Calculated properties

| Formula | Symmetry | System | experiment | Functional | Volume per atom [Å^3/atom] |
|---|---|---|---|---|---|
| PbTiTeO6 | P312 | - | - | SevenNet-0 (machine-learned potential) | 15 |
| Bi$_{6}$O$_{8}$S | No. 148 | - | - | r2SCAN | 19 |
| Pd$_{3}$Ca$_{3}$Ge | No. 63 | - | - | r2SCAN | 22 |
| Ag$_{6}$La$_{5}$Ba | No. 65 | - | - | r2SCAN | 29 |
| CuNa$_{2}$F$_{4}$ | No. 14 | -1.2% biaxial strain in the (010) plane | unstrained CuNa2F4 (P21/c): volume = 12.26 Å³/atom (diffraction) | vdW-DF | 13 |
| K2(BF4)F2 | Cm | - | - | r2SCAN | 15 |
| HgCd2BeTe4 | Pmc21 | - | - | r2SCAN+rVV10 | 31 |
| Al$_{2}$In$_{3}$P$_{2}$Sb$_{3}$ | No. 160 | - | - | MACE-MPA-0+D3(BJ) (machine-learned potential) | 28 |
| Ga$_{5}$CoLa$_{3}$ | No. 189 | - | - | r2SCAN | 22 |
| lithium perchlorate | No. 62 | - | volume = 11.91 Å³/atom (173 K, diffraction) | BEEF-vdW | 13 |
| AlSrBa$_{2}$O | No. 123 | - | - | r2SCAN+rVV10 | 31 |
| GdAl0.75Sc0.25O3 | Pnma | random alloy | - | r2SCAN | 11 |